compound; symmetry; system; method; volume per atom [Å³/atom]; observed
monoclinic CdSe; No. 11; P = 1.5 GPa; PET-MAD-S 1.6 (machine-learned potential); 27.5; CdSe (P63mc) at ambient pressure: volume 28.05 Å³/atom (diffraction)
face-centered cubic Ta; -; -; rMS-RPBEl; 18.4; Ta (P-421m): volume 18.34 Å³/atom (diffraction)
tetragonal PdCuAl₂; No. 123; -; r2SCAN; 13.6; -
monoclinic ordered MgSi₀.₅Ge₀.₅PAs; No. 5; C2 ordering, 67% unlike pairs; PET-OMat-S+D3(BJ) (machine-learned potential); 22.4; -